Computed values

r²SCAN+rVV10 with HSE06 band edges predicts that the point defect Sr_Ac in AcCl3 (space group No. 176) (in the growth environment that most promotes this defect) (remark: further charges may be stable) has a charge-state +1 formation energy (E_F at the VB maximum) of 1.75 eV, a charge-state 0 formation energy (E_F at the VB maximum) of 1.50 eV and a charge-state -1 formation energy (E_F at the VB maximum) of 2.91 eV.
DFT-r2SCAN predicts that Mg3Ag2 (space group No. 139) has a shear modulus of 30.8 GPa, an E of 79.1 GPa, a Poisson's ratio σ of 0.28, a crystallographic density D_x of 5.09 g/cm3, a bulk modulus −V(∂P/∂V) of 60.4 GPa and an elastic anisotropy (universal index) of 3.2.
PET-OMat-S (machine-learned potential) predicts that Ba6Tc2N6O (space group No. 148) has a bulk modulus B_0 of 43 GPa.
DFT-r2SCAN gives TiV2C2 (space group No. 166) an unscreened plasma energy of the conduction electrons of 3.26 eV, a lowest bare plasma energy over all polarisations of 3.04 eV, an energy of the lowest plasmon mode of 12.41 eV, a total solar absorptance of an opaque surface of 43 %, a T_lum (film thickness 10 nm) of 21 % and a width of the photon-energy range with hyperbolic dispersion of 0.00 eV.
As measured, Ni3(PO4)2 (P21/c) has a band gap of 4.74 eV (powder, diffuse reflectance). r²SCAN+U predicts that Ni3(PO4)2 (space group No. 2) has a calculated direct band gap of 2.91 eV.
DFT-PBEsol gives PuAl3 (space group No. 166) (uniaxial strain ∥ [11-20]: +1.2%) (remark: not the ground state) a DOS within ~0.4 eV of E_F of 1.680 states/eV per atom, a spin polarisation of the electronic states near the Fermi level of 72.44 %, a highest spin moment of any atom of 4.805 μ_B, a strain energy E_s of 0.966 meV atom⁻¹ and an axial stress under uniaxial loading (tensile positive) of 1.329 GPa.
DFT-r2SCAN predicts that MgCu4Ge (space group No. 216) has a DOS(E_F) of 0.13 per eV per atom.
r²SCAN with HSE06 band edges gives the point defect Al_Zn in petedunnite (CaZnSi2O6) a (-1/+1) thermodynamic transition level above the valence band edge of 5.57 eV and a (-1/+1) thermodynamic transition level below the conduction band edge of 0.61 eV.
DFT-r2SCAN predicts that BaHfF6 (space group No. 67) (remark: has imaginary modes) has an ε_∞ of 2.41, an ε_ion of 7.57, an optical refractive index of 1.55, a birefringence of 0.018, a reflectance in the transparent region below the gap of 0.047 and an electronic polarizability volume of 9.06 Å³ per formula unit.
DFT-HSE06 predicts that La2CeN3 (space group C2/c) has a calculated E_g of 0.0 eV.
DFT-HSE06 gives Ca4Al3CrSiBO14 (space group P1) a maximum absolute local magnetic moment on Cr (atomic-sphere integration) of 1.48 μ_B.
DFT-r2SCAN predicts that Mg6Rh5 (space group No. 71) has a Rh 4d orbital occupancy per atom of 8.9 and a mean energy of the filled rhodium 4d states measured from the Fermi level of -1.75 eV.
r²SCAN+SOC predicts that karrooite (MgTi2O5) (space group Cmcm) has a spin splitting of the valence band of 0.00 meV, a VB spin-splitting coefficient α of 0.00 eV Å, a conduction-band spin splitting of 0.00 meV and a linear spin-splitting coefficient of the conduction band of 0.00 eV Å.
r²SCAN with HSE06 band edges gives the point defect Se_O in polar orthorhombic HfO2 (space group No. 29) (4a site (0.13, 0.43, 0.36), most favorable growth conditions for the defect) (remark: further charges may be stable) a charge-state +4 formation energy (E_F at the VB maximum) of -3.13 eV, a charge-state +3 formation energy (E_F at the VB maximum) of -1.38 eV and a charge-state 0 formation energy (E_F at the VB maximum) of 3.45 eV.
HSE06+SOC gives ordered Cd0.75Zn0.25Te (space group No. 121) an intrinsic S at 900 K of -512 μV K⁻¹.
DFT-r2SCAN predicts that Y4Ge3 (space group No. 220) has a visible light transmission (VLT) at 10 nm film thickness of 30.4 %, a negative of the ratio of the real to the imaginary part of the permittivity at 555 nm of 0.00, a reflectance R at λ = 555 nm of 47 % and a polarization contrast in reflectance at 555 nm of 0 points.
DFT-r2SCAN gives Ni3RhSe4 (space group No. 215) an unscreened plasma energy of the conduction electrons of 2.60 eV, an energy of the lowest plasmon mode of 3.44 eV, a width of the transparent region above the plasmon frequency of 0.00 eV, a negative of the ratio of the real to the imaginary part of the permittivity at 633 nm of 0.51, a total solar absorptance of an opaque surface of 41 % and a T_lum (film thickness 10 nm) of 38 %.
r²SCAN shifted to the HSE06 gap predicts that YAg2O4 (space group No. 15) has a calculated blueshift of the absorption onset from the bandgap of 0.08 eV, a direct optical absorption onset E_onset at 10 μm⁻¹ of 1.76 eV, a direct absorption coefficient at 589 nm of 24 per μm and an ideal solar cell efficiency for a 0.5 μm thick absorber with direct absorption only of 24.8 %.
r²SCAN+rVV10 with HSE06 band edges predicts that the chromium tetraboride (001)/tantalum pentoxide (100) interface (remark: this method failed a lab check: a barrier's change between two metals on one substrate) has an n-type SBH of 0.74 eV and a p-type SBH of 3.94 eV.
DFT-r2SCAN gives BiGaO3 (space group Pmc21) an electron effective mass along [100] of 0.38 m_0, an electron effective mass m_e* along the c direction of 0.48 m_0 and an electron effective mass m_e* along the b direction of 0.49 m_0.
SCAN+rVV10 predicts that SiSSe (space group No. 46) ((010) biaxial strain, ε = -1%) (remark: doubtful: it relaxed to a cell whose proportions differ from the given one's by over 8%) has a strain energy E_s of 0.935 meV atom⁻¹ and an average in-plane normal stress (+ tensile, − compressive) of -0.542 GPa.
r²SCAN+rVV10 predicts that C24H24MnN6O4 (space group No. 2) has a shear modulus of 7.6 GPa, an E of 20.2 GPa, a Poisson's ratio σ of 0.33, a crystallographic density D_x of 1.64 g/cm3, a bulk modulus −V(∂P/∂V) of 15.0 GPa and an elastic anisotropy (universal index) of 5.5.
DFT-r2SCAN gives AgBi4F13 (space group No. 82) a F 2p orbital occupancy per atom of 5.6 and a centre of gravity of the occupied F 2p states with respect to the top of the valence band of -3.61 eV.
DFT-r2SCAN gives Ca5FePb3 (space group No. 193) a V_zz(Fe) of 8.47 ×10²¹ V/m², an electric field gradient asymmetry η at the iron nucleus of 0.07, a V_zz(Pb) of -43.0 ×10²¹ V/m² and an electric field gradient asymmetry η at the lead nucleus of 0.28.